r2SCAN meta-GGA run on K2NaAlO3 [Cmme] finished: calculated band gap E_g = 3.83 eV
r2SCAN+rVV10 run on MgAl2P2 [P63/mmc], on the lattice of MgIn2P2 (remark: doubtful: the gap is so narrow that the bands may be crossed or inverted) finished: calculated band gap E_g = 0.10 eV
HISS run on ordered LiNbSe1.5S0.5(11-20) slab [P3m1], 6.9 Å film finished: calculated band gap E_g = 0.18 eV
r2SCAN meta-GGA run on CoNiZnAl [P4mm] finished: calculated band gap E_g = 0.00 eV
HSE06 hybrid DFT run on Cu0.625Ag0.375AlS2 [I-42d], random alloy finished: calculated band gap E_g = 3.02 eV
r2SCAN meta-GGA run on Sr8Ru4WTeO24 [C2/m] finished: calculated band gap E_g = 1.39 eV
r2SCAN+U run on ordered Sr2FeW0.5Mo0.5O6 [P-1] finished: calculated band gap E_g = 0.32 eV
MS1 run on TaNb3S8 [Immm] finished: calculated band gap E_g = 0.00 eV
r2SCAN meta-GGA run on ordered Ga0.25Al0.75N [P-4m2], -3.6% biaxial strain in the (001) plane, other dimensions held finished: calculated band gap E_g = 3.71 eV; vs expt.: Ga0.25Al0.75N (alloy, wurtzite, P63mc): band gap 5.25 eV (film, 300 K, deep-UV photoluminescence)
HSE06 hybrid DFT run on Cu3GaIr4Os2Ta2S16 [I-42m] finished: calculated band gap E_g = 1.07 eV
HSE06 hybrid DFT run on bismuth orthoborate [Pna21] finished: calculated band gap E_g = 4.82 eV
HSE06 hybrid DFT run on CaLa2Mn6Rh7O24 [R-3] finished: calculated band gap E_g = 1.01 eV
r2SCAN meta-GGA run on Ni2ZrGe [Cmcm] finished: calculated band gap E_g = 0.00 eV
BEEF-vdW run on SrAl, (11-20) surface slab, about 9 Å thick, with Sn for the outermost Al finished: calculated band gap E_g = 0.00 eV
GGA-PBEsol run on TaVTi4Ga2 [I4/mmm] finished: calculated band gap E_g = 0.00 eV
r2SCAN meta-GGA run on Ni4O5 [I4/m] finished: calculated band gap E_g = 0.00 eV
r2SCAN+D3(BJ) run on RbZnAs [P63/mmc] finished: calculated band gap E_g = 0.80 eV
HSE06 hybrid DFT run on nickel disilicide [Fm-3m], +3.6% biaxial strain in the (111) plane finished: calculated band gap E_g = 0.00 eV
LAK run on Mg2Hg2Zn3CuS8 [Pm] finished: calculated band gap E_g = 0.00 eV
r2SCAN meta-GGA run on Sc2AgGa3 [Fmmm] finished: calculated band gap E_g = 0.00 eV
HISS run on gallium(II) selenide [Cm] finished: calculated band gap E_g = 2.16 eV; vs expt.: GaSe (layered): band gap 2.05 eV (300 K, direct)
HSE06 hybrid DFT run on Ba3P4O13 [P-1] finished: calculated band gap E_g = 7.12 eV
HSE06 hybrid DFT run on manganese trifluoride [Pm-3m] finished: calculated band gap E_g = 0.00 eV
DD-RSH-CAM+SOC run on SrSbNO2 [Ima2] finished: calculated band gap E_g = 1.44 eV